DFT results

LiBeBr3 (space group C2221); r2SCAN, of the electrons alone, at long wavelengths; birefringence 0.036; index of refraction 1.720
manganese monoselenide (MnSe) (space group P4/nmm); r2SCAN+rVV10; enthalpy of formation -0.9 eV/atom [expt.: MnSe (Fm-3m): formation enthalpy -160 kJ/mol (powder, vapour decomposition)]
double perovskite bismuth iron chromium oxide; r2SCAN; atomic volume 12 Å3/atom
indium monophosphide (InP); RPBE; electron effective mass m* 0.06 mₑ [expt.: electron mass 0.077 m_e (at Γ)]
Zr6Co22Al (space group Fm-3m); r2SCAN; mass density 8.13 g cm⁻³; E_hull (compound itself excluded from the hull) 16 meV atom⁻¹; cohesive energy Ec 5.10 eV/atom; N(EF) 0.87 per eV per atom
phosphoric anhydride (P2O5) (space group R-3m); r2SCAN+rVV10; enthalpy of formation -2.1 eV/atom [expt.: P4O10 (phase not stated): formation enthalpy -713.2 kcal/mol (298 K, relative to white phosphorus)]
ZrBi (space group Cmcm); r2SCAN+rVV10; total magnetic moment per atom 0.0 μ_B/atom
dibarium titanate (Ba2TiO4) (space group Fmm2); r2SCAN; calculated energy gap 2.5 eV
YRh3 (space group P63/mmc); r2SCAN; mass density 9.65 g cm⁻³; E_hull (compound itself excluded from the hull) -18 meV atom⁻¹; cohesive energy Ec 5.71 eV/atom; N(EF) 0.81 per eV per atom
BiNbS2 (space group P63/mmc); r2SCAN; min. plasma freq. over all directions 1.53 eV; free-carrier plasma frequency along the direction where it is highest 6.17 eV; vF (rms) 11.95 10⁵ m/s; resistivity–MFP product 23.4 10⁻¹⁶ Ω m²; best-axis ρλ product 16.6 10⁻¹⁶ Ω m²; ρλ along the worst axis 138.2 10⁻¹⁶ Ω m²
H3CO–Si–CH2–Si(O)–NH2 dimers at −1% strain; PBE; combined strain and steric hindrance energy 1.33 eV per dimer
half-Heusler ScNiSb, ε_[001] = +2.4%, uniaxial; PBEsol; atomic volume 19 Å3/atom
NiCrF6 (space group R-3); r2SCAN+U; modulus of volume elasticity 37 GPa; shear modulus μ 38 GPa; Young modulus 85 GPa
Sc2SbS (space group R-3m); PBE; atomic volume 21 Å3/atom
LaAlGe (space group I41md), +1.2% biaxial strain in the (001) plane; PBEsol; energy relative to the unstrained structure 2.774 meV atom⁻¹; ⟨σ∥⟩ (tension positive) 1.537 GPa
Sr2OsSbO6 (space group P21/c); r2SCAN; largest local moment 1.36 Bohr magnetons; net magnetization 0.00 T; energy change from FM to the most stable non-FM ordering -43 meV per magnetic atom
LiLaRuH6 (space group F-43m); PBE; total magnetic moment per atom 0.0 μ_B/atom
lead bromide chloride (PbBrCl) (space group F-43m); r2SCAN; total magnetic moment per atom 0.0 μ_B/atom
SbGaSe2Te (space group R3m), sheet, 3 layers; PBE+D4; cleavage energy Ecl 0.5 J/m2
Pr2AlRhO6 (space group R-3); r2SCAN; K0 202 GPa
Sr2Pt2In (space group C2/c); r2SCAN; total magnetic moment per atom 0.0 μ_B/atom
TiTeI (space group P63mc); r2SCAN+rVV10; mass density 5.74 g cm⁻³; cohesive energy Ec 3.77 eV/atom
WSbAsO6 (space group Pc); at 0 K, r2SCAN; largest clamped electro-optic coefficient 18.03 pm/V; clamped n³r along the optimal direction 197.9 pm/V; maximum ratio of clamped n³r to the dielectric constant in the field direction 9.55 pm/V
BiSiB3O8 (space group P21/c); LDA; mass density 5.30 g cm⁻³
TmTiSbO6 (space group P312); r2SCAN (remark: 4f moments left out); total magnetic moment per atom 0.0 μ_B/atom
CsCuZrTe3 (space group P2/m); r2SCAN+rVV10; atomic volume 33 Å3/atom
Ga3Si5P2 (space group Pmma), spin polarization neglected; r2SCAN; mass density 3.33 g cm⁻³; cohesive energy Ec 4.04 eV/atom; N(EF) 0.078 per eV per atom
β′-AgCd; PBEsol; K0 98 GPa
rock-salt SnTe (space group Fm-3m), (210) surface; r2SCAN+rVV10; surface energy γ 0.4 J/m2
B2NP (space group P-4m2), ε_[001] = +0.5%, uniaxial; HSE06@PBE; calculated energy gap 1.4 eV
platinous iodide (PtI2) (space group Pnma); r2SCAN+D4; total magnetic moment per atom 0.0 μ_B/atom
Mo3Te2O15 (space group Cc); r2SCAN; total magnetic moment per atom 0.0 μ_B/atom